We ran r2SCAN with HSE06 band edges on interstitial Ga in perovskite YGaO3 (Pnma) (in the growth that favours it most) (remark: further charges may be stable) and found that its ΔH_f (E_F = E_VBM + E_g/2) is 3.60 eV.
We ran HISS on AlCuNiZn (#99) and found that its density of states within about 0.2 eV of the Fermi energy is 0.244 states/eV per atom and its average v_F is 11.71 10⁵ m/s.
We ran r2SCAN meta-GGA on Nb2CP (P63/mmc) and found that its mean atomic volume is 14 Å³/atom.
We ran r2SCAN meta-GGA on Se₈V₅ (#12) and found that its bulk modulus K is 64 GPa.
We ran DFT (PBEsol) on BaO₂Zn (#63) (at p = 5 GPa) and found that its mean atomic volume is 15 Å³/atom. When BaO2Zn (P3121) at ambient pressure is measured, the volume is 16.84 Å³/atom (diffraction).
When a neutral Pd vacancy defect (Vac_{Pd}) in GaPd₂Y₂ (#127) (relative to the pure elements, supercell of 30 atoms) is calculated with PET-OMAD-S (machine-learned potential), the defect formation energy is 1.5 eV.
When the AuI₁₂LiSc₆(3-1-21) surface (#148) is calculated with r2SCAN+rVV10, the surface energy per unit area is 0.3 J/m².
We ran EAM (force field) on CoNiCu4 (P2/m) and found that its maximum phonon frequency at Γ (simulation cell) is 293.3 cm^-1 and its excess enthalpy over a mechanical mixture of P-3m1 NiCu₂ and P-3m1 CoCu₂ is 0.214 meV atom⁻¹.
We ran r2SCAN+rVV10 on Pb2Bi2Te4S (P-3m1) and found that its mean net atomic charge of Pb from Bader analysis is 0.90 e, its mean net atomic charge of Bi from Bader analysis is 0.79 e, its mean net atomic charge of Te from Bader analysis is -0.58 e and its mean net atomic charge of S from Bader analysis is -1.04 e.
We ran DFT (PBEsol) on HfTiZr4Sn4 (P4/m) and found that its c33 is 163.6 GPa, its c44 is 90.89 GPa, its isotropic Poisson ratio (VRH) is 0.259, its longitudinal sound speed in the polycrystalline material is 5.015 km s⁻¹, its transverse sound velocity v_t of the polycrystalline aggregate is 2.858 km s⁻¹ and its Debye temperature from elastic constants is 339.6 K.
When BCo₆ (#13) is calculated with r2SCAN meta-GGA, the calculated E_g is 0.0 eV.
We ran r2SCAN+U on Ba₃Fe₂HfO₈ (#164) and found that its convex hull distance ΔE_hull is 65 meV atom⁻¹, its crystal density is 6.18 g/cc and its formation energy with SOC is -2.792 eV per atom.